DFT results

Q: What does vdW-DF3-opt2 give for CdO [Fm-3m]?
A: The average DOS within approximately ±0.4 eV of the Fermi level is 0.308 states/eV per atom.

Task: estimate the r²SCAN-L result for 1T-VS2 [P-3m1].
Answer: average DOS within approximately ±0.4 eV of the Fermi level 0.603 states/eV per atom, near-EF spin polarization 51.33 % and maximum local spin moment 1.001 μ_B

Q: What does MS-PBEl give for substitutional Ta on the Zr site (next to 8 In and 4 Zr) in In3AuZr4 [P4/mmm] (1 in every 16 substituted)?
A: The average DOS within approximately ±0.4 eV of the Fermi level is 0.645 states/eV per atom.

Task: estimate the optB88-vdW result for InRh [R-3m].
Answer: average DOS within approximately ±0.4 eV of the Fermi level 0.542 states/eV per atom

Q: What does HSEsol give for substitutional Hg on the Al site in SnAlMg4 [P4/mmm] (1 in every 4 substituted)?
A: The average DOS within approximately ±0.4 eV of the Fermi level is 0.271 states/eV per atom.

Q: What does DFT-PBEsol give for Nb2Te2S [C2/m]?
A: The average DOS within approximately ±0.4 eV of the Fermi level is 0.384 states/eV per atom.

Q: What does r²SCAN+rVV10 give for ScZr5C3 [Cm]?
A: The average DOS within approximately ±0.4 eV of the Fermi level is 0.489 states/eV per atom and the mixing energy relative to Sc2C and Zr2C in the R-3m structure is -6.675 meV per atom.

Q: What does WC give for Al2Pt3La [P6/mmm]?
A: The average DOS within approximately ±0.4 eV of the Fermi level is 0.437 states/eV per atom.

Q: What does AM05 give for AlRe4W [F-43m]?
A: The average DOS within approximately ±0.4 eV of the Fermi level is 0.814 states/eV per atom.

Q: What does DFT (r2SCAN) give for substitutional W on the Au site in β-AuTi3 (W doping level: 6.25%)?
A: The average DOS within approximately ±0.4 eV of the Fermi level is 1.064 states/eV per atom.

Task: estimate the DFT (r2SCAN) result for MoZrHf2Se8 [C2/m] (remark: not the ground state).
Answer: average DOS within approximately ±0.4 eV of the Fermi level 0.292 states/eV per atom, near-EF spin polarization 75.69 % and maximum local spin moment 1.710 μ_B

Task: estimate the rev-vdW-DF2 result for substitutional B on the Te site in Hf3Te2 [I4/mmm] (B doping level: 25%).
Answer: average DOS within approximately ±0.4 eV of the Fermi level 0.597 states/eV per atom

Task: estimate the rev-vdW-DF2 result for a neutral Ga-on-Hf antisite (14-fold site) in Hf6CuGa2 [P-62m] (27-atom cell).
Answer: average DOS within approximately ±0.4 eV of the Fermi level 0.860 states/eV per atom

Q: What does BEEF-vdW give for Zn6CoIr [Pmm2]?
A: The average DOS within approximately ±0.4 eV of the Fermi level is 0.436 states/eV per atom.

Task: estimate the MS1 result for substitutional Al on the Si site (next to 2 Nb, 9 Si and 3 W) in WNb2Si6 [C222] (Al doping level: 16.7%).
Answer: average DOS within approximately ±0.4 eV of the Fermi level 0.315 states/eV per atom

Q: What does AM05 give for L10 CoPt [P4/mmm] (spins 120° spiral)?
A: The average DOS within approximately ±0.4 eV of the Fermi level is 1.789 states/eV per atom and the maximum local spin moment is 1.616 μ_B.
Measurements on CoPt (P4/mmm) find an ordered moment of 1.7 μB (for Co, on a powder).

Q: What does MGGAC give for CaCuSn [Pnma]?
A: The average DOS within approximately ±0.4 eV of the Fermi level is 0.393 states/eV per atom.

Q: What does DFT-PBEsol give for Cu4MgCaSr2Sb4 [C2/m] (+0.5% (001) biaxial strain)?
A: The average DOS within approximately ±0.4 eV of the Fermi level is 0.117 states/eV per atom, the strain energy per atom is 0.331 meV per atom and the mean in-plane stress (negative in compression) is 0.497 GPa.

Task: estimate the hybrid DFT (HSE06) result for a neutral interstitial O atom in Bi2InSr [P4/mmm] (cell size N_atoms = 32).
Answer: average DOS within approximately ±0.4 eV of the Fermi level 0.400 states/eV per atom

Q: What does TASK give for InPd2Pt3 [Fddd] (-3% (001) biaxial strain, out-of-plane dimension fixed)?
A: The average DOS within approximately ±0.4 eV of the Fermi level is 0.717 states/eV per atom.

Task: estimate the DFT-PBEsol result for Ni substituting for Co (3-fold site) in CoAg [P-3m1] (6.25% Ni).
Answer: average DOS within approximately ±0.4 eV of the Fermi level 0.943 states/eV per atom, near-EF spin polarization -65.55 %, net spin magnetic moment per cell 24.92 μ_B and maximum local spin moment 1.741 μ_B

Task: estimate the HSE03 result for a neutral Sc-on-Ru antisite in Al2RuSc3 [P4/mmm] (cell size N_atoms = 24).
Answer: average DOS within approximately ±0.4 eV of the Fermi level 0.358 states/eV per atom

Q: What does hybrid DFT (HSE06) give for substitutional Pt on the Ir site (6-fold site) in Ni5Ir3Si8 [Cm] (1 in every 6 substituted)?
A: The average DOS within approximately ±0.4 eV of the Fermi level is 0.164 states/eV per atom.

Q: What does r²SCAN+SOC give for substitutional Hf on the Zr site in PdZrAs [P31m] (1 in every 9 substituted)?
A: The average DOS within approximately ±0.4 eV of the Fermi level is 0.569 states/eV per atom.

Task: estimate the HSE03+SOC result for a neutral La-on-Sc antisite (next to 12 Al and 4 Sc) in Al8Sc3La [Cm] (cell size N_atoms = 36).
Answer: average DOS within approximately ±0.4 eV of the Fermi level 0.489 states/eV per atom

Task: estimate the hybrid DFT (HSE06) result for AlCuPtTi [F-43m].
Answer: average DOS within approximately ±0.4 eV of the Fermi level 0.247 states/eV per atom

Task: estimate the DFT (r2SCAN) result for substitutional Lu on the Zr site (site 2 of 2) in WNb2Zr2C5 [Cm] (1 in every 6 substituted).
Answer: average DOS within approximately ±0.4 eV of the Fermi level 0.291 states/eV per atom

Task: estimate the DFT-PBEsol result for Ni2TiCoN [P4/mmm] (remark: doubtful).
Answer: average DOS within approximately ±0.4 eV of the Fermi level 1.256 states/eV per atom, near-EF spin polarization -21.95 %, GH 38.53 GPa, aggregate Young's modulus Y (VRH) 109.5 GPa, C11 340.6 GPa and C12 151.5 GPa

Task: estimate the rVV10 result for CGeSi3 [Imm2].
Answer: average DOS within approximately ±0.4 eV of the Fermi level 0.065 states/eV per atom

Q: What does hybrid DFT (HSE06) give for substitutional Be on the Al site in 211 MAX phase AlNb2C (1 in every 8 substituted)?
A: The average DOS within approximately ±0.4 eV of the Fermi level is 0.294 states/eV per atom.

Q: What does DFT (LDA) give for Au3RhHf2 [P4mm]?
A: The average DOS within approximately ±0.4 eV of the Fermi level is 0.444 states/eV per atom.

Q: What does DFT-PBEsol give for a neutral Ga vacancy (site 2 of 5) in Ba2InGa7 [P-4m2] (30-atom cell)?
A: The average DOS within approximately ±0.4 eV of the Fermi level is 0.298 states/eV per atom.